Task: estimate the DFT-r2SCAN result for barium metasilicate (space group P212121, orthorhombic) (at 300 K).
Answer: median speed (heat carriers along the best direction) 2.3 km/s

Q: What does PBEsol+D3(BJ) give for Ga2Al2Te3Se3 (space group P1) (remark: doubtful: it includes the strain energy of another functional's geometry)?
A: The formation energy is -0.4 eV/atom.

Task: estimate the PET-OMat-S+D3(BJ) (machine-learned potential) result for cubic double perovskite strontium aluminum tantalate (+1% biaxial strain in the (110) plane).
Answer: energy relative to the unstrained cell 2.689 meV/atom and mean in-plane stress, positive in tension 3.531 GPa

Task: estimate the DFT-r2SCAN result for SrNb8O14 (space group Pbam, orthorhombic) (at 600 K).
Answer: frequency below which heat is carried (50%) 75 cm-1 and frequency below which heat is carried (90%) 246 cm-1

Q: What does r²SCAN with HSE06 band edges give for Mo2N on GaSb(001) (remark: this method failed its lab check)?
A: The electron barrier is 0.22 eV and the hole barrier is 0.31 eV.

Q: What does DFT-r2SCAN give for V3Cr on an a-ZrO2 substrate (remark: a learned potential made the glass; this method failed a lab check: effective work function on HfO₂)?
A: The effective work function is 3.907 eV.

Q: What does r²SCAN with spin–orbit coupling give for holes in Sc6WO12 (space group R-3)?
A: The Seebeck coefficient at 900 K (doping 1e+18 per cm³) is 836 μV/K, the Seebeck coefficient at 900 K (doping 1e+19 per cm³) is 638 μV/K, the Seebeck coefficient at 900 K (doping 1e+20 per cm³) is 440 μV/K and the Seebeck coefficient at 900 K (doping 1e+21 per cm³) is 245 μV/K.

Q: What does DFT-r2SCAN give for uranium diboride (space group P6/mmm, hexagonal)?
A: The volume is 11 Å³/atom.
In the lab, it shows a volume of 11.28 Å³/atom (diffraction).

Q: What does DFT-r2SCAN give for Pu2C3-type lanthanum sesquicarbide?
A: The interband ε2 (0.5 eV) is 68, the interband ε2 (0.75 eV) is 55, the interband ε2 (1 eV) is 39, the interband ε2 (1.25 eV) is 24, the interband ε2 (1.5 eV) is 13 and the interband ε2 (2 eV) is 5.7.

Q: What does r²SCAN+rVV10 give for CdRh2Se4 (space group Fd-3m, cubic)?
A: The volume is 22 Å³/atom.

Q: What does DFT-PBEsol give for Zn2GeSiN4 (space group I-42m, tetragonal)?
A: The bulk modulus is 201 GPa.

Q: What does r²SCAN+rVV10 give for Ca9Bi3N2 (space group P-3m1)?
A: The permittivity at 633 nm (ε1) is 2.9 and the permittivity at 633 nm (ε2) is 4.3.

Q: What does PET-OMat-S+D3(BJ) (machine-learned potential) give for CdI2-type magnesium dichloride?
A: The volume is 22 Å³/atom.
As measured, it has a volume of 22.68 Å³/atom (diffraction).

Q: What does PET-OMAD-S (machine-learned potential) give for the neutral point defect Mo(Se) (site 2 of 4) in TaW2MoSe8 (space group P-6m2, hexagonal) (36-atom cell, from the pure elements) (remark: doubtful: it includes the strain energy of another functional's geometry)?
A: The formation energy is 5.0 eV.

Q: What does r²SCAN+U give for RbWO(P2O7) (space group P21/c, monoclinic) (at 300 K)?
A: The median speed (heat carriers) is 1.6 km/s.

Q: What does r²SCAN+rVV10 give for a (001)-oriented SrGe2F6 surface (space group C2/m, monoclinic) (terminated by Ge over F)?
A: The outer atoms move out from slab middle (Ge) is 0.22 Å.